Computed values

Task: estimate the DFT (r2SCAN) result for CaTi2N3 (space group Immm).
Answer: energy above the convex hull 28 meV atom⁻¹, cohesion energy 6.02 eV per atom, DOS(EF) 0.42 per eV per atom, unrenormalised electronic heat capacity coefficient 5.94 mJ/(mol K²) and D_calc 4.15 g/cm3

Q: What does DFT (r2SCAN) give for La6TaO12 (space group R-3)?
A: The energy above the convex hull is 50 meV atom⁻¹, the cohesion energy is 6.98 eV per atom, the DOS(EF) is 0.52 per eV per atom, the unrenormalised electronic heat capacity coefficient is 23.4 mJ/(mol K²), the D_calc is 6.56 g/cm3 and the spin-orbit-corrected formation energy per atom is -3.527 eV per atom.

Q: What does DFT (r2SCAN) give for YPd3P2 (space group C2/m)?
A: The energy above the convex hull is 25 meV atom⁻¹, the cohesion energy is 4.82 eV per atom, the DOS(EF) is 0.34 per eV per atom, the unrenormalised electronic heat capacity coefficient is 4.74 mJ/(mol K²) and the D_calc is 7.92 g/cm3.

Q: What does DFT (r2SCAN) give for CdBeS2 (space group Pna21)?
A: The heat capacity at 50 K and constant volume is 20.0 J/(mol K), the heat capacity at 100 K and constant volume is 41.6 J/(mol K), the heat capacity at 200 K and constant volume is 70.8 J/(mol K), the heat capacity at 298 K and constant volume is 83.6 J/(mol K), the heat capacity at 600 K and constant volume is 95.2 J/(mol K) and the heat capacity at 1000 K and constant volume is 98.0 J/(mol K).

Task: estimate the DFT (r2SCAN) result for ordered AuIn0.5Ga0.5 (space group C2/m).
Answer: energy above the convex hull 75 meV atom⁻¹, cohesion energy 3.20 eV per atom, DOS(EF) 0.32 per eV per atom, unrenormalised electronic heat capacity coefficient 1.52 mJ/(mol K²), D_calc 11.51 g/cm3 and spin-orbit-corrected formation energy per atom -0.171 eV per atom

Task: estimate the DFT (r2SCAN) result for Sr2Cu2Sn (space group Immm).
Answer: energy above the convex hull 123 meV atom⁻¹, cohesion energy 3.26 eV per atom, DOS(EF) 0.26 per eV per atom, unrenormalised electronic heat capacity coefficient 3.05 mJ/(mol K²), D_calc 5.62 g/cm3 and spin-orbit-corrected formation energy per atom -0.329 eV per atom

Task: estimate the DFT (r2SCAN) result for Y3Cu7Zn2 (space group R-3m).
Answer: energy above the convex hull 39 meV atom⁻¹, cohesion energy 3.78 eV per atom, DOS(EF) 0.54 per eV per atom, unrenormalised electronic heat capacity coefficient 15.1 mJ/(mol K²) and D_calc 7.29 g/cm3

Task: estimate the DFT (r2SCAN) result for NiSi3P4 (space group I-42m).
Answer: heat capacity at 50 K and constant volume 19.2 J/(mol K), heat capacity at 100 K and constant volume 62.4 J/(mol K), heat capacity at 200 K and constant volume 128.8 J/(mol K), heat capacity at 298 K and constant volume 160.8 J/(mol K), heat capacity at 600 K and constant volume 188.0 J/(mol K) and heat capacity at 1000 K and constant volume 195.2 J/(mol K)

Task: estimate the PBEsol+DMFT result for BaTiRuAs2 (space group I-4m2).
Answer: Sommerfeld coefficient γ 7.610 mJ/(mol K²)

Task: estimate the PBEsol+DMFT result for Ca2Ni3As (space group R-3m) (+3.6% shear strain between [0001] and [11-20]).
Answer: Sommerfeld coefficient γ 9.222 mJ/(mol K²)

Q: What does a learned potential, harmonic, at constant volume, on a structure that the potential relaxed and DFT didn't give for lanthanum tantalate (LaTaO4) (space group C2/c)?
A: The constant-volume heat capacity CV at 298 K (MLIP, harmonic approximation) is 115.2 J/(mol K).

Q: What does DFT (r2SCAN) give for Y5Ni2As (space group I4/mcm)?
A: The energy above the convex hull is 59 meV atom⁻¹, the cohesion energy is 4.69 eV per atom, the DOS(EF) is 0.78 per eV per atom, the unrenormalised electronic heat capacity coefficient is 14.64 mJ/(mol K²) and the D_calc is 5.74 g/cm3.

Task: estimate the PBEsol+DMFT result for Ta2NiAl3 (space group R-3m).
Answer: Sommerfeld coefficient γ 6.636 mJ/(mol K²)

Q: What does PBEsol+DMFT give for TiAu2 (space group I4/mmm) (-1.2% biaxial strain in the (100) plane)?
A: The Sommerfeld coefficient γ is 7.845 mJ/(mol K²).

Q: What does DFT (r2SCAN) give for La7Ir3 (space group P63mc)?
A: The energy above the convex hull is 0.0 meV atom⁻¹, the cohesion energy is 5.52 eV per atom, the DOS(EF) is 1.05 per eV per atom, the unrenormalised electronic heat capacity coefficient is 24.8 mJ/(mol K²), the D_calc is 8.70 g/cm3 and the spin-orbit-corrected formation energy per atom is -0.621 eV per atom.
In the lab, La7Ir3 (P63mc) shows a Sommerfeld coefficient of 49.6 mJ/(mol K²) (below 5 K, by heat capacity, on a single crystal).

Q: What does PBEsol+DMFT give for TiSnTe4 (space group Cmc2_1)?
A: The Sommerfeld coefficient γ is 0.894 mJ/(mol K²).

Task: estimate the r2SCAN+rVV10 result for Zr–La–O–N glass (34.2 at.% Zr, 3.8 at.% La, 37.8 at.% O and 24.2 at.% N) (remark: a learned potential made the glass).
Answer: vibrational entropy at 300 K 2.38 k_B per atom and zero-point vibrational energy 66.4 meV atom⁻¹

Q: What does DFT (r2SCAN) give for Co7Al3 (space group C2/m)?
A: The energy above the convex hull is 34 meV atom⁻¹, the cohesion energy is 4.67 eV per atom, the DOS(EF) is 0.51 per eV per atom, the unrenormalised electronic heat capacity coefficient is 12.0 mJ/(mol K²) and the D_calc is 7.17 g/cm3.

Q: What does DFT (r2SCAN) give for Zr3Fe3CuGe2 (space group P-62m)?
A: The energy above the convex hull is 73 meV atom⁻¹, the cohesion energy is 5.18 eV per atom, the DOS(EF) is 0.36 per eV per atom, the unrenormalised electronic heat capacity coefficient is 7.65 mJ/(mol K²) and the D_calc is 7.39 g/cm3.

Task: estimate the DFT (r2SCAN) result for Mn2RuAl (space group F-43m).
Answer: energy above the convex hull 17 meV atom⁻¹, cohesion energy 4.47 eV per atom, DOS(EF) 0.34 per eV per atom, unrenormalised electronic heat capacity coefficient 3.16 mJ/(mol K²) and D_calc 7.12 g/cm3

Q: What does DFT (r2SCAN) give for KAsOF4 (space group P2_1/c)?
A: The S_vib(50 K) is 22.4 J/(mol K), the S_vib(100 K) is 57.4 J/(mol K), the S_vib(200 K) is 119.0 J/(mol K), the S_vib(298 K) is 168.0 J/(mol K), the S_vib(600 K) is 273.7 J/(mol K) and the S_vib(1000 K) is 359.1 J/(mol K).

Q: What does DFT (r2SCAN) give for TaPt (space group P4/mmm)?
A: The energy above the convex hull is 0.0 meV atom⁻¹, the cohesion energy is 7.51 eV per atom, the DOS(EF) is 0.50 per eV per atom, the unrenormalised electronic heat capacity coefficient is 2.36 mJ/(mol K²), the D_calc is 19.36 g/cm3 and the spin-orbit-corrected formation energy per atom is -0.688 eV per atom.

Q: What does DFT (r2SCAN) give for half-Heusler ZrRuTe?
A: The heat capacity at 50 K and constant volume is 17.7 J/(mol K), the heat capacity at 100 K and constant volume is 46.8 J/(mol K), the heat capacity at 200 K and constant volume is 66.0 J/(mol K), the heat capacity at 298 K and constant volume is 70.5 J/(mol K), the heat capacity at 600 K and constant volume is 73.8 J/(mol K) and the heat capacity at 1000 K and constant volume is 74.4 J/(mol K).

Task: estimate the r2SCAN+rVV10 result for RbAgScBr6 (space group P312).
Answer: energy above the convex hull 83 meV atom⁻¹, cohesion energy 3.27 eV per atom, DOS(EF) 0.74 per eV per atom, unrenormalised electronic heat capacity coefficient 15.66 mJ/(mol K²) and D_calc 3.89 g/cm3